Computed values

Compound  Space group  Case  measured  Functional  Volume per atom [Å³ per atom]
ScInN2  P4/mmm  -  -  LDA  11.5
RbNaNb2O6  Amm2, #38  non-spin-polarized  -  r2SCAN  13.0
half-Heusler LiZnAs  F-43m  -  -  r2SCAN  17.1
Tl3CuO2  C2/c, #15  -  -  r2SCAN  21.9
CuAu-ordered InGaSb2  -  -  -  PBEsol  31.6
AgPt  P4/mmm, #123  -  -  vdW-DF-cx  16.0
CrBr2F2  Cmmm, #65  -  -  r2SCAN+rVV10  19.5
KTiF4  Immm, #71  -  -  r2SCAN+U  17.4
MgHgO2  R-3m, #166  -  -  r2SCANh  13.2
LiSrPo3  Cmcm, #63  -  -  r2SCAN+rVV10  32.7
Cu2SiO3  Cmc2_1, #36  -  -  PBE  12.6
PbPdTe  P2_13, #198  -  -  r2SCAN+rVV10  24.6
double perovskite Sr2MgTeO6  I4/m, #87  -  -  r2SCAN  12.4
Cd3P2  P-3m1, #164  non-spin-polarized  Cd3P2 (Pn-3m): volume 22.25 Å³/atom (diffraction)  r2SCAN  21.5
YRh2Pb  Fm-3m  -  -  r2SCAN  18.8
marcasite-type RuAs2  Pnnm, #58  -1% equibiaxial strain in (001)  unstrained RuAs2 (Pnnm): volume 16.61 Å³/atom (diffraction)  PET-MAD-S 1.6 (machine-learned potential)  16.7